Na₃US₄ (P2/c) by DFT-HSE06 => calculated smallest direct gap 2.56 eV
Cs2AuTaSe4 (Fddd) by r2SCAN+rVV10 => calculated smallest direct gap 2.05 eV, calculated SOC-corrected band gap 1.84 eV
CuHP₂O₆ (C2/c) by r2SCAN+rVV10 => calculated smallest direct gap 2.46 eV
Ba₃SrBr₈ (I4/mmm) by DFT-HSE06 => calculated smallest direct gap 5.56 eV, calculated SOC-corrected band gap 5.55 eV
Ra₄CoRe₂O₁₂ (R-3m) by DFT-HSE06 => calculated smallest direct gap 2.78 eV, calculated SOC-corrected band gap 2.74 eV
orthorhombic perovskite yttrium indium oxide by DFT-HSE06 => calculated smallest direct gap 4.28 eV, calculated SOC-corrected band gap 4.28 eV [lab value: YInO3 (P63cm): band gap 3.8 eV (powder, diffuse reflectance edge)]
Rb₂Er(SeO₃)F₃ (R3m) by DFT-HSE06 (remark: 4f levels left out) => calculated smallest direct gap 6.46 eV
CsInSb (C2/m) by DFT-HSE06 => calculated smallest direct gap 0.80 eV, calculated SOC-corrected band gap 0.49 eV, calculated lowest direct bandgap including spin-orbit interaction 0.72 eV
butter of antimony (Pnma) by DFT-HSE06 => calculated smallest direct gap 4.56 eV, calculated SOC-corrected band gap 4.44 eV, calculated lowest direct bandgap including spin-orbit interaction 4.49 eV
CaPtGa2O5 (C2/m) by DFT-r2SCAN => calculated smallest direct gap 0.78 eV
AgAlSnS₄ (Imma) by DFT-r2SCAN => calculated smallest direct gap 0.91 eV, calculated SOC-corrected band gap 0.88 eV
zircon-type PbThV₂O₈ (I-4m2) by DFT-HSE06 => calculated smallest direct gap 3.93 eV, calculated SOC-corrected band gap 3.37 eV
BaBeI₄ (Pnma) by DFT-HSE06 => calculated smallest direct gap 4.60 eV, calculated SOC-corrected band gap 4.35 eV
NaIn₂NpBr₆ (R3) by DFT-HSE06 => calculated smallest direct gap 3.61 eV
ilmenite-type MgGeO3 (R-3) by HSE06+D3 => calculated smallest direct gap 6.38 eV, calculated SOC-corrected band gap 6.25 eV, calculated density 5.09 g cm⁻³, decomposition energy (negative if stable) -3 meV per atom [lab value: density 4.97 g/cm³ (ilmenite); MgGeO3 (Pbca): optical gap 5.68 eV (polycrystal, 295 K, diffuse reflectance)]
SrCaGe₂N₄ (I-4) by GW (G0W0@r2SCAN) => calculated smallest direct gap 4.17 eV, Z factor at the valence band edge 0.78, quasiparticle residue at the bottom of the conduction band 0.81, calculated SOC-corrected band gap 4.17 eV, calculated lowest direct bandgap including spin-orbit interaction 4.17 eV
K₃Sb(NO₃)₃F₃ (Cmc2₁) by DFT-HSE06 => calculated smallest direct gap 5.29 eV, calculated SOC-corrected band gap 5.29 eV, calculated lowest direct bandgap including spin-orbit interaction 5.29 eV
SrAgAsS₃ (P2₁3) by DFT-HSE06 => calculated smallest direct gap 3.79 eV
C12H16F6N2O4V2 (P-1) by DFT-HSE06 => calculated smallest direct gap 2.96 eV
Mg₆Sb₂PN (Fm-3m) by DFT-HSE06 => calculated smallest direct gap 1.22 eV, calculated SOC-corrected band gap 1.07 eV, calculated lowest direct bandgap including spin-orbit interaction 1.07 eV
NdI₂Br (C2/m) by DFT-HSE06 (remark: 4f levels left out) => calculated smallest direct gap 3.60 eV, calculated SOC-corrected band gap 3.39 eV, calculated lowest direct bandgap including spin-orbit interaction 3.46 eV
holmium trihydride (P-3c1) by DFT-HSE06 (remark: 4f levels left out) => calculated smallest direct gap 0.18 eV
Na4Cr3UO14 (P-1) by DFT-HSE06 => calculated smallest direct gap 3.90 eV
BaAu₂GeSeS₃ (P1) by r2SCAN+rVV10 => calculated smallest direct gap 1.06 eV, calculated SOC-corrected band gap 0.92 eV
Mn₂GeTe₂F₂ (P-4m2) by DFT-r2SCAN => calculated smallest direct gap 0.54 eV, calculated SOC-corrected band gap 0.20 eV
Rb₃Sb₂Br₉ (P-3m1) by B3LYP => calculated smallest direct gap 3.11 eV [lab value: optical gap 2.48 eV (at an unstated temperature)]
FeAsS (P21/c) by DFT-HSE06 => calculated smallest direct gap 1.65 eV, calculated SOC-corrected band gap 1.26 eV [lab value: band gap 0.78 eV]
K₄Mg₃ZnP₄ (P-42m) by DFT-HSE06 => calculated smallest direct gap 2.21 eV, calculated density 2.38 g cm⁻³, decomposition energy (negative if stable) 9 meV per atom
orthorhombic barium fluoride by DFT-HSE06 => calculated smallest direct gap 9.14 eV [lab value: BaF2 (fluorite, Fm-3m): smallest direct gap 11.0 eV (single crystal, Γ15-Γ1 interband transition, above exciton peak, reflection spectra)]
LiGaVO₄ (C2/m) by DFT-HSE06 => calculated smallest direct gap 2.65 eV
Sr₇W₅O₂₂ (P-1) by DFT-HSE06 => calculated smallest direct gap 4.17 eV, calculated SOC-corrected band gap 4.14 eV, calculated density 5.83 g cm⁻³, decomposition energy (negative if stable) 41 meV per atom
chalcopyrite copper gallium telluride by HSE06+D3 => calculated smallest direct gap 1.58 eV, calculated density 6.15 g cm⁻³, decomposition energy (negative if stable) -46 meV per atom [lab value: band gap 1.2 eV, density 5.99 g/cm³ (chalcopyrite)]